Reported measurements

## K3VO8 (I-42m, 24 atoms per cell, powder diffraction)
Measured results
conventional cell volume: 345 Å³

## MgAgAs (F-43m, 12 atoms per cell, diffraction)
Measured results
conventional cell volume: 243 Å³

## Ta4PbO11 (R3, hexagonal axes, 96 atoms per cell, diffraction)
Measured results
conventional cell volume: 1240 Å³

## C13H16Ru (P-1, 60 atoms per cell, 100 K, diffraction)
Measured results
conventional cell volume: 513 Å³

## NaSmO2 (tetragonal α-LiFeO2 structure, I41/amd, 16 atoms per cell)
Measured results
conventional cell volume: 235 Å³

## Ca7Au3 (Pbca, 80 atoms per cell, diffraction)
Measured results
conventional cell volume: 2490 Å³

## TlBa2CaCu2O7 (Tl-1212, P4/mmm, Z = 1, single crystal, self-flux grown, nominal oxygen content)
Measured results
conventional cell volume: 188 Å³

## CsTb2Ag3Se5 (Cmcm, 44 atoms per cell, 153 K, X-ray diffraction)
Measured results
conventional cell volume: 1150 Å³

## GdMn6Ge6 (P6/mmm, Z = 1)
Measured results
conventional cell volume: 195 Å³

## Rh2CrSn (tetragonally distorted Heusler, I4/mmm, Z = 2)
Measured results
conventional cell volume: 122 Å³

## CaIn2As2 (hexagonal EuIn2P2 type, P63/mmc, 10 atoms per cell, single crystal, 200 K, single-crystal X-ray diffraction)
Measured results
conventional cell volume: 264 Å³

## LiGa (NaTl type, Fd-3m, 16 atoms per cell)
Measured results
conventional cell volume: 237 Å³

## BaFe2Se3 (orthorhombic, double chains of edge-sharing FeSe4 tetrahedra, Pnma, 24 atoms per cell, Pnma setting, powder XRD)
Measured results
conventional cell volume: 596 Å³

## Cu2Te (cubic high-temperature, Fm-3m, 12 atoms per cell, high-temperature phase, above 568 C)
Measured results
conventional cell volume: 229 Å³

## BaCu9Sn4 (I4/mcm, Z = 4, X-ray diffraction)
Measured results
conventional cell volume: 953 Å³

## In2Mo6Se6 (P63/m, Z = 1)
Measured results
conventional cell volume: 307 Å³

## H2C2N (Pna21, 40 atoms per cell, 210 K, diffraction)
Measured results
conventional cell volume: 415 Å³

## Pr2Rh3Ge5 (U2Co3Si5-type orthorhombic, Ibam, Z = 4, powder XRD)
Measured results
conventional cell volume: 728 Å³

## C5H11O2NS (C2/c, Z = 8, 105 K, diffraction)
Measured results
conventional cell volume: 1450 Å³

## C13H4FN2S2 (P-1, Z = 2, 298 K, diffraction)
Measured results
conventional cell volume: 546 Å³

## PrB4 (UB4 type, P4/mbm, Z = 4)
Measured results
conventional cell volume: 216 Å³

## Ga4Bi2O9 (Pbam, Z = 2, 293 K, diffraction)
Measured results
conventional cell volume: 359 Å³

## V2PC (MAX phase, P63/mmc, 8 atoms per cell)
Measured results
conventional cell volume: 89 Å³

## CrSb2 (Pnnm, 6 atoms per cell, powder)
Measured results
conventional cell volume: 136 Å³

## C7H7IO2 (P21, 34 atoms per cell, 100 K, diffraction)
Measured results
conventional cell volume: 384 Å³

## KFe2As2 (ThCr2Si2 type, I4/mmm, Z = 2, X-ray diffraction)
Measured results
conventional cell volume: 205 Å³

## Na3EuC3O9 (Ama2, Z = 4, diffraction)
Measured results
conventional cell volume: 783 Å³

## NpB2 (hexagonal, P6/mmm, Z = 1)
Measured results
conventional cell volume: 34 Å³

## FeS2 (pyrite, Pa-3, Z = 4)
Measured results
conventional cell volume: 159 Å³

## CaS (cubic, Fm-3m, 8 atoms per cell)
Measured results
conventional cell volume: 184 Å³

## UH3C5N2O5 (Pca21, 64 atoms per cell, 293 K, diffraction)
Measured results
conventional cell volume: 746 Å³

## IrB (WC type, P-6m2, Z = 1)
Measured results
conventional cell volume: 19 Å³